Calculated properties

compound; space group; case; theory; remark; result; measured
TiNiAu; I4mm; -; r²SCAN; -; "CIE L* 78; CIELAB a* (+ red, − green) -1; CIELAB b* (+ yellow, − blue) -7; chroma C* 7"; -
KEuPS4; Pnma, no. 62; -; r2SCAN+rVV10; "has imaginary modes; without LO-TO splitting"; highest phonon wavenumber at q = 0 (without LO–TO splitting) 579 cm^-1; -
As2SSe2; R-3m, no. 166; -; v2-sregTM; -; computed Eg^dir 0.467 eV; -
Ca3Cu2O4Br2; I4/mmm, no. 139; 2D sheet, 1 layer; HSE06+D3(BJ); -; workfunction 5.81 eV; -
KMnO2; P2_1/m, no. 11; -; r2SCAN+U; -; "elastic stiffness C11 130 GPa; elastic stiffness C12 25.0 GPa; elastic stiffness C13 40.6 GPa; elastic stiffness C22 239 GPa; elastic stiffness C23 34.9 GPa; elastic stiffness C33 75.9 GPa"; -
CsTl3(SeO3)2; P-3, no. 147; -; r²SCAN; -; mean atomic volume 21.5 Å^3/atom; -
Sc5Zr5Ge6; Amm2, no. 38; -; r²SCAN; -; "orbital-resolved DOS at EF for Sc 3d (eV⁻¹ per Sc atom) 0.57; orbital-resolved DOS at EF for Zr 4d (eV⁻¹ per Zr atom) 0.53; orbital-resolved DOS at EF for Ge 4s (eV⁻¹ per Ge atom) 0.003; orbital-resolved DOS at EF for Ge 4p (eV⁻¹ per Ge atom) 0.050"; -
RbNaS; P4/nmm, no. 129; N(S) defect, in the growth that favours it most; r2SCAN+rVV10 with HSE06 band edges; -; "charge-state +3 formation energy (EF at the VB maximum) 1.31 eV; charge-state +2 formation energy (EF at the VB maximum) 0.94 eV; charge-state +1 formation energy (EF at the VB maximum) 1.26 eV; charge-state 0 formation energy (EF at the VB maximum) 2.40 eV; charge-state -1 formation energy (EF at the VB maximum) 5.25 eV"; -
hexagonal ε-niobium mononitride; -; -; r²SCAN; -; "bare plasma frequency ωpl 5.43 eV; rms electron group velocity at EF 4.21 ×10⁵ m/s; ρ0λ product 7.60 ×10⁻¹⁶ Ω m²; minimum plasma frequency 5.31 eV; maximum plasma frequency 5.66 eV; ρλ product along the best axis 6.72 ×10⁻¹⁶ Ω m²"; NbN (Fm-3m): plasma energy 8.89 eV (film, Drude-Lorentz fit to a published dielectric function)
DyVO4; I41/a; -; r²SCAN; -; "V-site Vzz 5.07 ×10²¹ V/m²; EFG asymmetry (V) 0.00; magnitude of the V quadrupole coupling constant 6.38 MHz; highest nuclear quadrupole resonance frequency of vanadium 1.37 MHz; O-site Vzz 3.09 ×10²¹ V/m²; EFG asymmetry (O) 0.56"; -
BaLaAsO; Pmc21; -; r2SCAN+rVV10; -; "As 4s orbital occupancy per atom 1.7; normalized first moment of the occupied As 4s projected density of states about the VBM -9.18 eV; As 4p orbital occupancy per atom 4.3; normalized first moment of the occupied As 4p projected density of states about the VBM -1.16 eV; O 2p orbital occupancy per atom 4.9; normalized first moment of the occupied O 2p projected density of states about the VBM -3.38 eV"; -
Na4BaAs2; R-3m, no. 166; (10-11) face, 12.8 Å film; HSEsol; -; computed Eg^dir 0.462 eV; -
KLa2CuS4; Cmcm, no. 63; -; r2SCAN+rVV10; -; "energy above the hull (EAH) 12 meV atom⁻¹; energy of cohesion 5.18 eV per atom; density 4.14 g/cm^3"; -
Co2As; P-62m; -; r²SCAN; -; "400–700 nm absorption cross section per volume of a sphere in water in the small-particle limit 13 μm²/μm³; 700–1350 nm absorption cross section per volume of a sphere in water in the small-particle limit 4.0 μm²/μm³"; -
Ba2Ca(BO3)2; C2/m; O vacancy, site 8j at 0.02 0.28 0.27; r2SCAN with HSE06 band edges; -; "number of unpaired electrons (q = +2) 0.00; number of unpaired electrons (q = +1) 1; number of unpaired electrons (q = 0) 0.00; number of unpaired electrons (q = -1) 1"; -
AlB2-type tantalum diboride; -; dilute O(B) defect; r²SCAN; -; "solution energy E_sol at solute saturation 5.88 eV; volume change 4.2 Å³ per solute atom; strongest impurity–vacancy binding energy (vacancy on a neighbouring site) 2.03 eV"; -
InGa4AlN6; P3, no. 143; -; WC; -; direction-averaged hole mass mh (harmonic mean) 0.423 mₑ; -
gadolinium orthoarsenate (GdAsO4); I4_1/amd, no. 141; -; HSE06; -; computed energy band gap 5.90 eV; -
TiGeO4; I-4; -; r²SCAN; -; mean atomic volume 20.5 Å^3/atom; -
NaMg2(SeO3)2(OH); Pnma; -; r²SCAN; -; "Na-site Vzz 0.42 ×10²¹ V/m²; EFG asymmetry (Na) 0.65; magnitude of the Na quadrupole coupling constant 1.05 MHz; highest nuclear quadrupole resonance frequency of sodium 0.559 MHz; H-site Vzz 4.45 ×10²¹ V/m²; EFG asymmetry (H) 0.02"; -
CaLa2S2F4; I4/mmm; -; r2SCAN shifted to the HSE06 gap; -; "ordinary refractive index at 589 nm 2.23; nc(589 nm) 2.06"; -
cobalt dititanate (CoTi2O5); C2/c, no. 15; -; r2SCAN+U; without LO-TO splitting; highest phonon wavenumber at q = 0 (without LO–TO splitting) 769 cm^-1; -
double perovskite Sr2DyNbO6; -; substitutional vanadium on the Nb site; r2SCAN with HSE06 band edges; "further charges may be stable; 4f levels left out"; "transition level ε(2+/0) measured from the VBM 1.00 eV; transition level ε(2+/0) measured down from the CBM 3.87 eV; transition level ε(0/-) measured from the VBM 3.18 eV; transition level ε(0/-) measured down from the CBM 1.69 eV; transition level ε(-/2-) measured from the VBM 3.98 eV; transition level ε(-/2-) measured down from the CBM 0.90 eV"; -
magnesium dititanate (MgTi2O5); C2/c, no. 15; -; r²SCAN; -; "root-mean-square displacement of Mg along one axis at 0 K 0.050 Å; root-mean-square displacement of Ti along one axis at 0 K 0.039 Å; root-mean-square displacement of O along one axis at 0 K 0.054 Å"; -